Computed values

Zn2TiO4 (P4322) by DFT-r2SCAN -> effective LO phonon energy ħω_LO 74 meV
Zn7Au4Ba3 (C2/m, #12) by DFT-r2SCAN -> Ba-5d N(EF) per eV per Ba atom 0.58, Au-5d N(EF) per eV per Au atom 0.047, Zn-3d N(EF) per eV per Zn atom 0.005
3R-MoSe2 (R3m), +0.75% uniaxial strain along [11-20] by GFN1-xTB (tight binding) -> calculated lowest direct band-gap energy E_dir 1.178 eV; vs experiment: unstrained MoSe2 (P63/mmc): smallest direct gap 1.54 eV (spectroscopic ellipsometry)
Pd2RhLa3 (Cmmm, #65) by DFT-r2SCAN -> CIE 1976 lightness 79, CIE a* -4, b* coordinate in CIELAB colour space 4, metric chroma C*ab 6
Ce2HfTiN5 (Cmc21) by DFT-r2SCAN -> cell volume per atom 13.2 A^3/atom
Ca2Sc4SiS5 (P2/m) by DFT-r2SCAN -> shear modulus 59 GPa, Young's modulus E 143 GPa
Si4H8N2S2 (C2/c), -1% biaxial strain in the (100) plane by DFT (LDA) -> hole effective mass (harmonic mean over directions) 4.024 m_0
Mo2VO6 (P42/mnm, #136) by r²SCAN+U -> solar-weighted absorptance of an optically thick sample 71 %, daylight transmittance of a 10 nm film 79 %, bandwidth of hyperbolic dispersion 0.00 eV, average imaginary part of the interband relative permittivity (800–2500 nm) 12
TiNb4 (C2/m) by DFT-HSE06 (remark: without LO-TO splitting) -> highest phonon wavenumber at q = 0 (without LO–TO splitting) 192 cm-1
Li2V2(PO4)3 (P21/c) by r²SCAN+U -> depth of the opposite-spin VBM below the overall VBM 1.59 eV, spin splitting between the conduction band edges 0.99 eV
TaW7 (Immm) by DFT-r2SCAN -> cell volume per atom 16.1 A^3/atom
AuTiZrN (Cmcm, #63) by DFT-r2SCAN -> CIE 1976 lightness 76, CIE a* 3, b* coordinate in CIELAB colour space -1, metric chroma C*ab 3
Ni2AlZr2N5 (C2/m) by DFT-r2SCAN -> heat of formation -1.02 eV/atom
Ga5IrZr3 (P-62m, #189) by DFT-r2SCAN -> Ga 4p electron count per atom (filled states) 2.3, band center ε_4p − EF of occupied Ga states -3.82 eV
RuUK2O6 (Fm-3m, #225) by DFT-r2SCAN -> real part of the dielectric function at 633 nm 3.8, imaginary part of the dielectric function at 633 nm 2.6
GaHf2N (P63/mmc, #194), partner: Zn(0001), face: (0 0 1) by r²SCAN+rVV10 -> r2SCAN+rVV10 work of adhesion Wad with Zn(0001) 3.49 J/m²